Calculated properties

* Cs$_{2}$PdH$_{4}$ (space group P4$_{2}$/mnm): r2SCAN+rVV10 V/N 23.6 Å³/atom
* K$_{2}$HgF$_{2}$ (space group I4/mmm): r2SCAN+rVV10 net magnetic moment μ 0.00 μB/atom
* Ga4Al3P7 (space group R3m): GGA-PBE V/N 20.9 Å³/atom
* KCuCoSe2 (space group Cccm): r²SCAN calculated density 4.83 g/cm3, E$_{compound}$ − E$_{competing}$ phases -21 meV/atom, E$_{coh}$ 3.57 eV/atom
* SrBi$_{7}$ (space group Pm$\bar{3}$m): r²SCAN minimum principal-axis plasma energy ħω_p,min 6.48 eV, integrated solar absorptance A$_{sol}$ of an optically flat surface 8 %, plasmonic quality factor −ε$_{1}$/ε$_{2}$ at 633 nm 7.22, 633 nm reflectivity 95 %, visible light transmittance of a film 10 nm thick 43 %
* rhombohedral Sb, (10$\bar{1}$0) in-plane biaxial strain of -1%: GGA-PBE V/N 32.1 Å³/atom; vs lab value: unstrained Sb (R-3m): volume = 29.96 Å³/atom (4 K, diffraction)
* K$_{2}$Te (space group P6$_{3}$/mmc): r²SCAN calculated VBM–CBM gap 2.08 eV
* SrEu(CO$_{3}$)$_{2}$ (space group Pm): r²SCAN (remark: the magnetic order is undecided) highest magnetic moment on any atom 6.76 μB, saturation magnetization 0.62 T, lowest energy among non-FM spin configurations, referenced to FM 0.0 meV per magnetic atom
* CrBS$_{3}$ (space group R$\bar{3}$c): GGA-PBE highest magnetic moment on any atom 2.46 μB, saturation magnetization 0.00 T, lowest energy among non-FM spin configurations, referenced to FM -63 meV per magnetic atom
* CuAl$_{3}$ (space group R$\bar{3}$m): PET-OMAD-S (machine-learned potential) elastic modulus C$_{44}$ 26.89 GPa, Poisson's ratio (Hill) 0.363, v$_{L}$ (polycrystal) 5.392 km/s, transverse elastic wave velocity in the polycrystal 2.498 km/s, elastic-constant Debye temperature T$_{D}$ 342.0 K
* Rb$_{2}$AgNbS$_{4}$ (space group Fddd): r²SCAN net magnetic moment μ 0.00 μB/atom
* La2GaGe2 (space group Immm): r²SCAN calculated density 6.61 g/cm3, E$_{compound}$ − E$_{competing}$ phases 108 meV/atom, E$_{coh}$ 4.47 eV/atom, density of states at the Fermi level 0.61 per eV per atom
* ThNBr (space group P4/nmm), spin-unpolarized: r²SCAN V/N 22.5 Å³/atom
* TaMo (space group Pm$\bar{3}$m), SL with (m, n) = (1, 1): GGA-PBE V/N 16.8 Å³/atom
* antifluorite Na$_{2}$O: GGA-PBEsol frequency of the lowest Γ-point optical mode (negative values denote imaginary frequencies) 238.3 1/cm, direction-averaged optical dielectric constant 3.238, orientation-averaged phonon thermal conductivity at 300 K 8.084 W/(m·K), orientation-averaged phonon thermal conductivity at 300 K for isotopically pure material 8.085 W/(m·K), polarization-averaged long-wavelength refractive index 1.799, n$_{e}$ − n$_{o}$ 0.000
* Pb2YSbO6 (space group Fm-3m): HSE calculated VBM–CBM gap 3.61 eV
* Ti2AlC MAX phase (space group P63/mmc), at 10 GPa: GGA-PBEsol ρ$_{ab}$ (phonon-limited, 300 K) 7.354 micro-ohm cm, ρ$_{ph}$(300 K) along c 27.24 micro-ohm cm, dimensionless electron–phonon coupling λ$_{el}$-ph 0.147, electron mean free path at 300 K 17.17 nm; vs lab value: Ti2AlC (P63/mmc) at ambient pressure: resistivity = 40 μΩ cm (ceramic), resistivity = 22.6 μΩ cm (298 K, electrical conductivity)
* Li$_{3}$Sn (space group Fm$\bar{3}$m), wavelength: 555, thickness: 10: GGA-PBEsol redness (a*) 24, colour coordinate b* -44, chroma C* 50, integrated solar absorptance A$_{sol}$ of an optically flat surface 35 %, visible light transmittance of a film 10 nm thick 86 %, spectral width of the hyperbolic region 0.00 eV
* Hf$_{2}$NbN$_{3}$ (space group P$\bar{3}$m1): r²SCAN calculated VBM–CBM gap 0.00 eV
* K2WO4 (space group C2/m): HSE calculated VBM–CBM gap 6.20 eV
* CuC$_{4}$N$_{3}$ (space group P2$_{1}$): r2SCAN, of the electrons alone birefringence Δn 0.797, refractive index 1.982
* CaLuNi2Ge4 (space group Amm2): r²SCAN average C$_{abs}$/V of a small sphere in water (λ = 700–1350 nm) 8.7 μm² per μm³, average C$_{abs}$/V of a small sphere in water (λ = 400–700 nm) 15.8 μm² per μm³
* BaZnPF (space group P4/nmm): PBEsol, Reuss's bound at 300 K bulk modulus in the Reuss approximation at 300 K calculated with the PBEsol functional 57 GPa
* MgSeO3 (space group Pnma): HSE calculated smallest direct band-gap energy E$_{g}$,dir 5.93 eV
* ordered In$_{0.75}$Ga$_{0.25}$Sb (space group R3m): MACE-MPA-0 (machine-learned potential) frequency of the lowest Γ-point optical mode (negative values denote imaginary frequencies) 29.41 1/cm
* Al$_{2}$(CN$_{2}$)$_{3}$ (space group C2/m): GGA-PBE calculated density 2.40 g/cm3, E$_{compound}$ − E$_{competing}$ phases 135 meV/atom, E$_{coh}$ 6.01 eV/atom
* Os (space group P63/mmc): optB86b-vdW basal-plane ρλ 6.402 10⁻¹⁶ Ω m², ρλ figure of merit for c-axis transport 4.326 10⁻¹⁶ Ω m²
* graphite (C) (space group P63/mmc), sheet, 1 layer: DFT-LDA cleaving energy 0.16 J/m²
* zincblende AlAs (space group F$\bar{4}$3m), (110) in-plane biaxial strain of -0.75%: GGA-PBEsol calculated density 3.732 g/cm3, avg. NN distance r$_{NN}$ 2.447 Å, d$_{min}$(As–first shell) 2.447 Å, first-shell As bond distance (max.) 2.455 Å, out-of-plane strain normal to (110) 0.494 %; vs lab value: unstrained AlAs (zincblende, F-43m): density = 3.74 g/cm³ (300 K)
* NaB$_{2}$P$_{2}$ (space group P$\bar{3}$m1): r²SCAN minimum principal-axis plasma energy ħω_p,min 2.71 eV, integrated solar absorptance A$_{sol}$ of an optically flat surface 68 %, plasmonic quality factor −ε$_{1}$/ε$_{2}$ at 633 nm 0.00, 633 nm reflectivity 28 %, visible light transmittance of a film 10 nm thick 52 %, reflectivity difference ΔR between polarisations at λ = 633 nm 29 points
* WMoO6 (space group Cmm2): HSE06@PBE calculated minimum direct band gap 2.742 eV
* BaMgSiH (space group P4/nmm): r2SCAN+rVV10 V/N 23.2 Å³/atom